DFT results

crystal	space group	case	method	remark	result	lab value
CaSiN2	I-42d, no. 122	-	r²SCAN	-	lowest zone-center optical phonon frequency (negative if imaginary) 156.9 cm⁻¹; orientation-averaged linear thermal expansion coefficient αL(300 K) 7.288 10⁻⁶/K; mean Gruneisen parameter ⟨γ⟩ (300 K) 1.324; CP(T = 300 K) 66.64 J/(mol K); entropy at 298.15 K 60.36 J/(mol K)	-
titanium aluminum boride Ti3AlB	Pm-3m, no. 221	-	PBEsol+DMFT	-	electronic specific-heat coefficient γ 8.295 mJ/(mol K²)	-
vanadium selenide VSe2	Cmce, no. 64	sheet, thickness 1 layer	PBEsol+DMFT	-	electronic specific-heat coefficient γ 17.172 mJ/(mol K²)	-
Cu(NO3)2	Pmn21	-	r²SCAN	-	vib. entropy (50 K) 21.6 J/(mol K); vib. entropy (100 K) 60.3 J/(mol K); vib. entropy (200 K) 126.0 J/(mol K); vib. entropy (298 K) 175.5 J/(mol K); vib. entropy (600 K) 288.9 J/(mol K); vib. entropy (1000 K) 388.8 J/(mol K)	-
Nb5B3	Amm2	-	a learned potential, harmonic, on a structure that the potential relaxed and DFT didn't	-	upper edge divided by lower edge of the lowest-frequency gap in the phonon spectrum computed with a machine-learning force field (1 without a gap) 1.52; zero-point energy from a machine-learned potential 62.1 meV per atom; vibrational entropy at 298 K from a machine-learning potential 151.2 J/(mol K)	-
TaVSn2 intermetallic	I4mm, no. 107	3 GPa	PBEsol+DMFT	-	electronic specific-heat coefficient γ 9.880 mJ/(mol K²)	-
Sr8Bi5Te	I-4	-	r2SCAN+rVV10	-	energy above the ground-state hull 11 meV per atom; cohesive energy (E_coh) 3.45 eV per atom; N(EF) 0.51 per eV per atom; band-structure Sommerfeld coefficient γ_band 16.8 mJ/(mol K²); crystal density 6.08 g/cm3; energy of formation including the spin-orbit interaction -1.256 eV per atom	-
zinc-blende CoO	-	-	harmonic phonons (r2SCAN, with PBEsol+U's Born charges)	-	r²SCAN-calculated S_vib at 298 K 45.2 J/(mol K); lattice specific heat at 298 K in the harmonic approximation (r2SCAN) 39.8 J/(mol K); largest-magnitude imaginary frequency in the r2SCAN phonon spectrum (shown as negative, 0 if none) 0 cm⁻¹; avg. phonon freq. (DFT, r2SCAN) 316 cm⁻¹; zero-point energy EZP from r2SCAN phonons 58.8 meV per atom; maximum phonon frequency (r2SCAN) 567 cm⁻¹	CoO (Fm-3m): heat capacity = 55.2 J/(mol K) (298.15 K, evaluated compilation); CoO (NaCl type, Fm-3m): standard entropy = 12.65 cal/(mol K) (298 K)
Ag2CdSiSeS3	Cm	-	r²SCAN	-	vib. entropy (50 K) 60.8 J/(mol K); vib. entropy (100 K) 126.4 J/(mol K); vib. entropy (200 K) 225.6 J/(mol K); vib. entropy (298 K) 295.2 J/(mol K); vib. entropy (600 K) 427.2 J/(mol K); vib. entropy (1000 K) 527.2 J/(mol K)	-
NbRu2Zn intermetallic	Fm-3m, no. 225	-	r²SCAN	-	energy above the ground-state hull 0.0 meV per atom; cohesive energy (E_coh) 5.45 eV per atom; N(EF) 0.82 per eV per atom; band-structure Sommerfeld coefficient γ_band 7.76 mJ/(mol K²); crystal density 10.32 g/cm3	-
magnesium ruthenium fluoride MgRuF6	R-3, no. 148	-	r²SCAN	-	vib. entropy (50 K) 12.0 J/(mol K); vib. entropy (100 K) 44.8 J/(mol K); vib. entropy (200 K) 117.6 J/(mol K); vib. entropy (298 K) 176.8 J/(mol K); vib. entropy (600 K) 300.8 J/(mol K); vib. entropy (1000 K) 399.2 J/(mol K)	-
amorphous In68Sn26W6 oxide	-	-	r2SCAN+rVV10	a learned potential made the glass	vibrational entropy (300 K) 2.61 k_B per atom; zero-point energy 63.7 meV per atom	-
AgCu2O4	P2/m	-	PBEsol+DMFT	-	electronic specific-heat coefficient γ 9.065 mJ/(mol K²)	-
Sc3Mg5 intermetallic	Cmmm, no. 65	-	r²SCAN	-	energy above the ground-state hull 2 meV per atom; cohesive energy (E_coh) 2.61 eV per atom; N(EF) 0.76 per eV per atom; band-structure Sommerfeld coefficient γ_band 14.40 mJ/(mol K²); crystal density 2.31 g/cm3	-
zirconium nickel aluminum germanide Zr3NiAl3Ge2	P-62m, no. 189	-	r²SCAN	-	energy above the ground-state hull 29 meV per atom; cohesive energy (E_coh) 5.20 eV per atom; N(EF) 0.49 per eV per atom; band-structure Sommerfeld coefficient γ_band 10.35 mJ/(mol K²); crystal density 6.11 g/cm3	-
protactinium osmium silicide Pa2Os3Si	R-3m, no. 166	-	r²SCAN	-	energy above the ground-state hull 22 meV per atom; cohesive energy (E_coh) 7.52 eV per atom; N(EF) 1.00 per eV per atom; band-structure Sommerfeld coefficient γ_band 14.10 mJ/(mol K²); crystal density 16.9 g/cm3; energy of formation including the spin-orbit interaction -0.585 eV per atom	-
VMo intermetallic	Cmmm, no. 65	-	PET-OMAD-S (machine-learned potential)	-	lowest zone-center optical phonon frequency (negative if imaginary) 227.1 cm⁻¹; orientation-averaged linear thermal expansion coefficient αL(300 K) 6.348 10⁻⁶/K; mean Gruneisen parameter ⟨γ⟩ (300 K) 1.533; CP(T = 300 K) 46.12 J/(mol K); entropy at 298.15 K 53.72 J/(mol K)	-
BiOF	I-4, no. 82	-	r2SCAN, harmonic	-	ratio of upper to lower edge energy of the lowest-energy phonon gap with the r2SCAN meta-GGA (taken as 1 if gapless) 1; zero-point energy EZP from r2SCAN phonons 43.0 meV per atom; r²SCAN-calculated S_vib at 298 K 94.2 J/(mol K)	-
hafnium palladium nitride Hf3Pd2N	Cmmm, no. 65	-	r²SCAN	-	energy above the ground-state hull 116 meV per atom; cohesive energy (E_coh) 6.36 eV per atom; N(EF) 0.64 per eV per atom; band-structure Sommerfeld coefficient γ_band 9.06 mJ/(mol K²); crystal density 13.14 g/cm3; energy of formation including the spin-orbit interaction -1.014 eV per atom	-
TiAuZn2 intermetallic	F-43m, no. 216	(110) face, thickness t = 4.4 Å	PBEsol+DMFT	-	electronic specific-heat coefficient γ 12.648 mJ/(mol K²)	-
Cu2NiSbS4	I-42m	-	r²SCAN	-	energy above the ground-state hull 95 meV per atom; cohesive energy (E_coh) 3.64 eV per atom; N(EF) 0.30 per eV per atom; band-structure Sommerfeld coefficient γ_band 5.76 mJ/(mol K²); crystal density 4.70 g/cm3; energy of formation including the spin-orbit interaction -0.286 eV per atom	-
calcium titanium arsenide CaTiAs	P4/nmm, no. 129	-	r²SCAN	-	energy above the ground-state hull 78 meV per atom; cohesive energy (E_coh) 4.23 eV per atom; N(EF) 0.13 per eV per atom; band-structure Sommerfeld coefficient γ_band 0.90 mJ/(mol K²); crystal density 4.27 g/cm3	-
Y5CoAg2 intermetallic	Pbam, no. 55	-	r²SCAN	-	energy above the ground-state hull 40 meV per atom; cohesive energy (E_coh) 4.04 eV per atom; N(EF) 0.85 per eV per atom; band-structure Sommerfeld coefficient γ_band 16.08 mJ/(mol K²); crystal density 5.74 g/cm3	-
calcium platinum indium silicide CaPt2InSi	P4/nmm, no. 129	-	r²SCAN	-	energy above the ground-state hull 0.0 meV per atom; cohesive energy (E_coh) 5.06 eV per atom; N(EF) 0.50 per eV per atom; band-structure Sommerfeld coefficient γ_band 5.90 mJ/(mol K²); crystal density 9.77 g/cm3; energy of formation including the spin-orbit interaction -0.934 eV per atom	-
Ni3PdIn4 intermetallic	Im-3m, no. 229	-	GGA-PBEsol	-	orientation-averaged linear thermal expansion coefficient αL(300 K) 18.29 10⁻⁶/K; mean Gruneisen parameter ⟨γ⟩ (300 K) 2.902; CP(T = 300 K) 205.12 J/(mol K); entropy at 298.15 K 327.92 J/(mol K)	-
TaNiPtCu intermetallic	I-4m2, no. 119	-	r²SCAN	-	energy above the ground-state hull 22 meV per atom; cohesive energy (E_coh) 5.97 eV per atom; N(EF) 0.46 per eV per atom; band-structure Sommerfeld coefficient γ_band 4.36 mJ/(mol K²); crystal density 15.19 g/cm3; energy of formation including the spin-orbit interaction -0.425 eV per atom	-
GdZnPO	R-3m	-	r²SCAN	-	isochoric heat capacity CV at T = 50 K 21.6 J/(mol K); isochoric heat capacity CV at T = 100 K 48.4 J/(mol K); isochoric heat capacity CV at T = 200 K 77.2 J/(mol K); isochoric heat capacity CV at T = 298 K 88.0 J/(mol K); isochoric heat capacity CV at T = 600 K 96.4 J/(mol K); isochoric heat capacity CV at T = 1000 K 98.4 J/(mol K)	-
Co5CuTi6 intermetallic	Cmmm, no. 65	-2% (100) biaxial strain	PBEsol+DMFT	-	electronic specific-heat coefficient γ 47.58 mJ/(mol K²)	-
Ta2NiIrPt2Zn2	C222, no. 21	-	PBEsol+DMFT	-	electronic specific-heat coefficient γ 18.456 mJ/(mol K²)	-
Cu4Zn5Ga intermetallic	C2/m, no. 12	-	r²SCAN	-	energy above the ground-state hull 68 meV per atom; cohesive energy (E_coh) 2.63 eV per atom; N(EF) 0.27 per eV per atom; band-structure Sommerfeld coefficient γ_band 6.3 mJ/(mol K²); crystal density 7.88 g/cm3	-
NbIn intermetallic	P2_1/m, no. 11	-	PBEsol+DMFT	-	electronic specific-heat coefficient γ 1.828 mJ/(mol K²)	-
actinium uranium plutonium oxide AcUPu2O8	Pmmm, no. 47	-	r²SCAN	-	energy above the ground-state hull 59 meV per atom; cohesive energy (E_coh) 6.78 eV per atom; N(EF) 0.40 per eV per atom; band-structure Sommerfeld coefficient γ_band 11.2 mJ/(mol K²); crystal density 10.72 g/cm3; energy of formation including the spin-orbit interaction -3.627 eV per atom	-